Calculated properties

[r2SCAN+rVV10] Ra2Pd2Ag (Immm, No. 71): volume per atom = 27.8 Å³/atom
[PBE] Rb2PbO3 (Cmc2_1, No. 36): volume per atom = 21.4 Å³/atom [lab value: volume 20.34 Å³/atom (diffraction)]
[r2SCAN] LaRh6GaGe3 (P-6m2, No. 187): volume per atom = 15.8 Å³/atom
[r2SCAN+U] K2Ti2O5 (C2/m, No. 12): volume per atom = 15.6 Å³/atom
[r2SCAN+rVV10] RbCdSb (P6_3/mmc, No. 194): volume per atom = 36.3 Å³/atom
[r2SCAN+D4] ordered CuBr0.5Cl0.5 (P-4m2, No. 115): volume per atom = 20.6 Å³/atom
[r2SCAN+U] MnTcBr6 (P312, No. 149): volume per atom = 26.8 Å³/atom
[r2SCAN] Pb3Bi2Si3O12 (P2_1, No. 4): volume per atom = 15.0 Å³/atom
[r2SCAN] Y2MgGe2 (P4/mbm): volume per atom = 22.4 Å³/atom
[r2SCAN] PtBe4Al (F-43m, No. 216): volume per atom = 9.9 Å³/atom
[vdW-DF2] Zr2TiC3 (P-3m1, No. 164): volume per atom = 12.9 Å³/atom
[PBE] Ba3As2 (P4/mbm, No. 127): volume per atom = 36.3 Å³/atom